DFT (r2SCAN) run on Nb₄B₂SnSe in P-6m2 finished: ρ_calc = 7.739 g/cm^3, mean nearest-neighbour distance = 2.408 angstrom, a-axis lattice constant = 3.373 angstrom, c = 12.87 angstrom, mean distance between the selenium site and the 6 closest atoms = 2.687 angstrom
DFT (r2SCAN) run on D022 NbPd3 in I4/mmm, -1.5% biaxial strain in the (110) plane finished: density of states N(E) averaged over approximately EF ± 0.2 eV = 0.446 states/eV per atom, average Fermi velocity = 4.777 10⁵ m/s, energy relative to the unstrained structure = 8.485 meV atom⁻¹, direction-averaged in-plane stress σip (positive for tension) = -6.013 GPa
r²SCAN+rVV10 run on K₂Y₂NpS₆ in C2/m finished: distance to the convex hull = 15 meV atom⁻¹, cohesive energy = 5.18 eV/atom, ρ_calc = 3.72 g/cm^3, energy of formation including the spin-orbit interaction = -2.092 eV/atom
DFT (r2SCAN) run on Ba₂Pt₃NbO₁₂ in C2 finished: formation enthalpy = -1.59 eV/atom
r²SCAN with HSE06 band edges run on CdGaPS in R3m, phosphorus antisite on the sulfur site, in the growth environment that most promotes this defect (remark: further charges may be stable) finished: formation energy with the Fermi level at midgap = 0.60 eV
DFT (r2SCAN) run on Y₂Co₁₅Cu₂ in R-3m finished: density of states at the Fermi energy = 0.67 per eV per atom
r²SCAN+rVV10 with HSE06 band edges run on ZB indium arsenide, interstitial aluminum (remark: further charges may be stable) finished: E(3+/2+) - E_VBM = 0.39 eV, E_CBM - E(3+/2+) = 0.03 eV
hybrid DFT (HSE06) run on A-lanthanum oxide, vacancy–aluminum complex (V_La–Al_La) (remark: Al_La–v_La can rearrange into a lower defect) finished: binding energy of the complex for (Al_La–V_La)³⁻ formed from Al_La⁰ + V_La³⁻ (isolated defects minus complex) = 0.26 eV
DFT (r2SCAN) run on Y₂ZrAs₃ in I4/mmm (remark: metallic, and in good metals electrons carry most of the heat) finished: bulk-to-shear modulus ratio = 1.48, longitudinal wave speed cL = 5.50 km s⁻¹, S-wave velocity VS = 3.28 km s⁻¹, average acoustic velocity = 3.63 km s⁻¹, TD = 380 K, minimum lattice thermal conductivity κ_min = 0.83 W m-1 K-1
DFT (r2SCAN) run on beta-TiFeH in Pmma finished: K0 = 134 GPa
DFT (r2SCAN) run on La₂Pd₆As in R-3m finished: unscreened Drude ħω_p = 3.50 eV, lowest of the three principal unscreened plasma energies = 3.18 eV, ħω of the lowest plasmon = 10.64 eV, solar absorptivity of the opaque material = 48 %, visible light transmission (VLT) through a 10 nm film = 26 %, hyperbolic bandwidth = 0.00 eV
DFT (r2SCAN) run on copper indium telluride in I-42d finished: lowest zone-center optical phonon frequency (negative if imaginary) = 51.29 cm⁻¹, direction-averaged lattice contribution to the thermal conductivity at 300 K = 7.797 W m-1 K-1, basal-plane (⊥ c) lattice thermal conductivity at T = 300 K = 7.790 W m-1 K-1, lattice thermal conductivity in the c direction at 300 K = 7.811 W m-1 K-1, mean phonon thermal conductivity κph at 300 K, excluding phonon-isotope scattering = 7.893 W m-1 K-1; vs observed: thermal conductivity 5.5 W/(m K) (polycrystal, 300 K), thermal conductivity 5.9 W/(m K) (300 K, less the electrons' part, lattice part), thermal conductivity 4.8 W/(m K) (300 K, less the electrons' part)
DFT (r2SCAN) run on ScAg2Ga2 in R-3m finished: CIELAB lightness L* = 78, CIELAB a* (+ red, − green) = 2, CIELAB b* = 3, metric chroma C*ab = 3
r²SCAN+rVV10 run on Y₆SnSe₄ in Cmcm finished: theoretical bandgap energy = 0.00 eV
hybrid DFT (HSE06) run on Cu₃FeO₆ in Cmmm finished: theoretical Eg (direct) = 1.84 eV
r²SCAN+rVV10 run on Fm-3m TiN(100) on I4/mcm KN3(001) (remark: this method failed a lab check: work of separation) finished: interface separation energy = 0.41 J m-2